Simulation summary

[HSE06] tetragonal LuLaCa4Ge2N2 (P4/mmm, no. 123), 2:2 superlattice (remark: doubtful: it includes the strain energy of another functional's geometry): formation energy = -0.98 eV per atom
[r2SCAN] RuPdAs6 (C2/m): plasma frequency = 0.66 eV, rms Fermi velocity = 3.52 ×10⁵ m/s, resistivity times mean free path = 428 ×10⁻¹⁶ Ω m², lowest plasma frequency = 0.59 eV, highest plasma frequency = 0.71 eV, resistivity times mean free path along best axis = 363 ×10⁻¹⁶ Ω m²
[r2SCAN] monoclinic LaLiSiO4 (P2_1/c, no. 14): volume = 13.4 Å³ per atom
[r2SCAN+U] Ca2TaWO6 (P21/c): bulk over shear modulus = 2.11, longitudinal sound speed = 6.28 km/s, transverse sound speed = 3.39 km/s, mean sound speed = 3.78 km/s, Debye temperature = 488 K, minimum lattice thermal conductivity = 1.4 W/(m K)
[r2SCAN+rVV10] monoclinic UMgRb2Te4 (P2/m, no. 10): electrons per atom (filled shells, Rb 4p) = 6.0, band centre from the Fermi level (filled shells, Rb 4p) = -11.95 eV, electrons per atom (filled shells, U 6d) = 2.4, electrons per atom (filled shells, U 5f) = 2.9, band centre from the Fermi level (filled shells, U 5f) = -1.15 eV, electrons per atom (filled shells, Te 5s) = 1.8
[r2SCAN] tetragonal Ti2PaCeO8 (I-4, no. 82): volume = 12.5 Å³ per atom
[r2SCAN+rVV10] triclinic C28H16Cu2FeN12 (P-1, no. 2): electron mass (at 11° from the normal to the ab plane) = 4.4 m_e, electron mass (at 11° from a) = 26 m_e
[r2SCAN] tetragonal Ga2Ta (I4_1/amd, no. 141): states at Fermi level with spin-orbit coupling = 0.26 per eV per atom
[r2SCAN+rVV10] cubic YTlFr2I6 (Fm-3m, no. 225): highest NQR line (I) = 80.5 MHz
[r2SCAN+rVV10] C9H16CuN2O7 (P-1): field gradient Vzz (Cu) = -11.9 ×10²¹ V/m², field gradient's asymmetry (Cu) = 0.16, quadrupole coupling size (Cu) = 63.1 MHz, highest NQR line (Cu) = 31.7 MHz
[r2SCAN] tetragonal InRu5Ti4 (P4/mmm, no. 123): colour CIELAB (L*) = 81, colour CIELAB (a*) = 1, colour CIELAB (b*) = -2, colour CIELAB (C*) = 3
[r2SCAN+rVV10] monoclinic C12H14Br2SiZr (C2/c, no. 15): distance to the next valence band = 0.01 eV
[r2SCAN+rVV10] Y4GeTe4 (C2/m): mean phonon frequency (Y) = 134 cm-1, mean phonon frequency (Ge) = 158 cm-1, mean phonon frequency (Te) = 102 cm-1
[r2SCAN+rVV10] tetragonal PbBa3Br4F4 (P4mm, no. 99): field gradient Vzz (Pb) = 3.54 ×10²¹ V/m², field gradient's asymmetry (Pb) = 0.00
[optB86b-vdW] half-Heusler SnNiHf (F-43m, no. 216): lattice constant a = 6.069 Å [experiment: a = 6.076 Å (laboratory powder XRD)]
[HSE06] monoclinic KCeC2O6 (C2/c, no. 15): sizes of the largest moments within atomic spheres (Ce) = 0.95 μB